Calculations on lacunar spinel GaV4S8 in F-43m, cubic with r2SCAN meta-GGA yield a V/N of 18 Å^3/atom. Measurements on GaV4S8 (F-43m) find a volume of 17.34 Å³/atom (diffraction). With r2SCAN meta-GGA, we obtain for the (001) surface of Nd5Pd2Bi in I4/mcm a work function Φ of 3.5 eV. With DFT (PBEsol), we obtain for lead metaniobate in C2/m, monoclinic (+1.5% biaxial strain in the (001) plane) a frequency of the lowest Γ-point optical mode (negative values denote imaginary frequencies) of 51.56 1/cm. Calculations on lanthanum copper oxysulfide in P4/nmm, tetragonal with GW (G0W0 from r2SCAN) yield a quasi-particle pole strength at the valence band top of 0.73. With r2SCAN+U+rVV10, we obtain for Tl2MnGeCl6 in R-3, rhombohedral a V/N of 26 Å^3/atom. Calculations on Sb on the Te site in β-tellurium dioxide (in the growth that favours it most) with r2SCAN+rVV10 with HSE06 band edges yield a formation energy for E_F in the middle of the band gap of 0.83 eV. Calculations on ZrSnSe3Te in P3m1, trigonal with r2SCAN+rVV10 yield a volumetric mass density of 5.772 g/cm^3, a mean distance to the closest neighbouring atom of 2.747 Å, an a-axis lattice constant of 3.867 Å, a cell length c of 12.76 Å and an average distance from the Sn site to its 6 nearest neighbors of 2.812 Å. Calculations on Cd vacancy in MgCd3Te4 in I-42m (site 4d at 0 0.5 0.25) with r2SCAN+rVV10 with HSE06 band edges (remark: further charges may be stable) yield a zero-phonon line for electron capture in charge state -1 of 1.08 eV, a relaxation energy for electron capture in charge state -1 of 0.37 eV, an avg. phonon energy (e⁻ capture at q = -1) of 15 meV, a Huang–Rhys factor (lower bound) for electron capture in the -1 charge state of 25.1, a classical activation energy for non-radiative electron capture by a centre of charge -1 of 0.34 eV and a luminescence band maximum for radiative capture of an electron by the defect with charge -1 of 0.71 eV. With r2SCAN+rVV10, we obtain for an ilmenite-type CaSnO3 (01-12)/Nb2Se9 (010) junction a work of separation W_sep of 0.73 J m-2, a minimum atom–atom distance between film and substrate of 1.88 Å and an interface dipole of -1.08 eV. Calculations on the (0001) surface of Sc6VO12 in R-3 (ending in 3 O over 3 O and 3 Sc) with r2SCAN meta-GGA yield a γ_surf of 0.8 J m-2. With r2SCAN meta-GGA, we obtain for strontium plutonate in Imma, orthorhombic a Pu–O nearest-neighbor distance of 2.22 Å and a Sr–O nearest-neighbor distance of 2.52 Å. With PBE0, we obtain for rock salt chromium nitride in Fm-3m, cubic an isotropic modulus of rigidity of 211 GPa, a Young's modulus of a randomly oriented polycrystal of 506 GPa, a polycrystalline Poisson's ratio ν of 0.196, a stiffness matrix element C11 of 638 GPa, a stiffness matrix element C12 of 97.1 GPa and a stiffness matrix element C13 of 97.1 GPa. Experiment gives it a Young's modulus of 400 GPa (B1-NaCl). Experiment gives CrN (Fm-3m) a Poisson's ratio of 0.22 (film) and a C11 of 540 GPa (film, X-ray diffraction strain analysis of a polycrystalline coating).